First-principles data

| compound | symmetry | system | theory | remark | result | experiment |
|---|---|---|---|---|---|---|
| LiCl | P63mc | - | r2SCAN | without LO-TO splitting | maximum zone-center phonon frequency (no LO-TO splitting) 375 cm-1 | LiCl (Fm-3m): highest zone-centre phonon 201 cm⁻¹ (film, far-infrared transmission) |
| MgVF6 | P-1 | - | r2SCAN+U | - | maximum phonon frequency 743 cm-1; highest LO phonon frequency at Γ 743 cm-1; ⟨ωph⟩ 317 cm-1; Debye temperature θD from the average phonon frequency 607 K; width of the largest phonon bandgap 47 cm-1; vibrational energy at 0 K 58.9 meV atom⁻¹ | - |
| Fr2AmTe3O12 | R-3m | - | r2SCAN shifted to the HSE06 gap | - | optical absorption edge at 1 μm⁻¹ (direct transitions only) 3.28 eV; calculated absorption edge offset above Eg 0.06 eV; optical absorption edge at 10 μm⁻¹ (direct transitions only) 4.46 eV; direct absorption coefficient at 589 nm 0.00 per μm; ideal solar conversion efficiency of a 0.5 micron thick PV cell without phonon-assisted absorption 2.0 % | - |
| CaTi2O4 (001) (Cmcm)/CuInO2 (01-12) (R-3m) interface | - | - | r2SCAN+rVV10 | this method failed a lab check: work of separation | work of separation W_sep 1.48 J/m2 | - |
| V2AlC (0001) (P63/mmc)/PdCu3 (111) (Pm-3m) interface | - | - | r2SCAN+rVV10 | - | work of separation W_sep 4.19 J/m2; shortest interfacial contact distance 2.42 Å; contact potential Vc -0.14 eV | - |
| 2H-molybdenum disulfide | - | Br substituting for S, Δμ at the growth limit of lowest defect ΔHf | r2SCAN+rVV10 with HSE06 band edges | - | ΔEf(q = +1) with the Fermi energy at the VBM 0.60 eV; ΔEf(q = 0) with the Fermi energy at the VBM 1.59 eV; ΔEf(q = -1) with the Fermi energy at the VBM 2.98 eV | - |
| BaK2GeSe4 | I-42m, #121 | - | r2SCAN+rVV10 | - | modulus of the barium nuclear quadrupole coupling e²Qq/h 86.1 MHz; highest-frequency Ba NQR line 43.1 MHz; Vzz(Ge) 0.38 ×10²¹ V/m²; Ge-site field-gradient asymmetry parameter 0.00; modulus of the germanium nuclear quadrupole coupling e²Qq/h 1.80 MHz; highest-frequency Ge NQR line 0.300 MHz | - |
| CaLa3Ge2 (calcium lanthanum germanide) | Pmc21, #26 | - | r2SCAN | - | Ca local moment 0.11 μ_B | - |
| Ag3SnF8 (silver tin fluoride) | C222, #21 | - | HSE06 | - | calculated VBM–CBM gap 0.00 eV | - |
| AlInCu2SeS3 | P1, #1 | free carriers (electrons) | r2SCAN with spin–orbit coupling | - | thermoelectric power (TEP) at 300 K with doping of 1e+18 per cubic centimetre -277 uV/K; thermoelectric power (TEP) at 300 K with doping of 1e+19 per cubic centimetre -110 uV/K; thermoelectric power (TEP) at 300 K with doping of 1e+20 per cubic centimetre -31 uV/K | - |
| PdBaTeO6 | P312, #149 | Ho substituting for Pd | r2SCAN with HSE06 band edges | further charges may be stable; 4f levels left out | transition level ε(0/-1) measured from the VBM 1.03 eV; transition level ε(0/-1) measured down from the CBM 2.29 eV | - |
| GaCu2BS4 | I-4, #82 | S antisite on the Ga site, Δμ at the growth limit of lowest defect ΔHf | r2SCAN with HSE06 band edges | further charges may be stable | ΔHf (EF = E_VBM + Eg/2) 2.45 eV | - |
| Zn3PI3 | Pm, #6 | ε_[100] = -1.2%, uniaxial | PBEsol | - | elastic strain energy 0.802 meV atom⁻¹; uniaxial stress σ (positive in tension) -0.746 GPa | - |
| amorphous Si91Mg9 oxynitride with 41% N | - | - | r2SCAN+rVV10 | a learned potential made the glass | dens. 2.718 g/cm³; E 140.068 GPa; average cation coordination 4.061; bond length averaged over all bonds 1.730 Å; formation energy -2.095 eV atom⁻¹ | - |
| AuInTe2 (gold indium telluride) | Pccm, #49 | - | r2SCAN+rVV10 | - | distance between the nearest gold and tellurium atoms 2.58 Å; distance between the nearest indium and tellurium atoms 2.84 Å | - |
| AgIn4Bi intermetallic | C2/m, #12 | - | r2SCAN | - | resistivity × MFP, worst axis 24.1 ×10⁻¹⁶ Ω m² | - |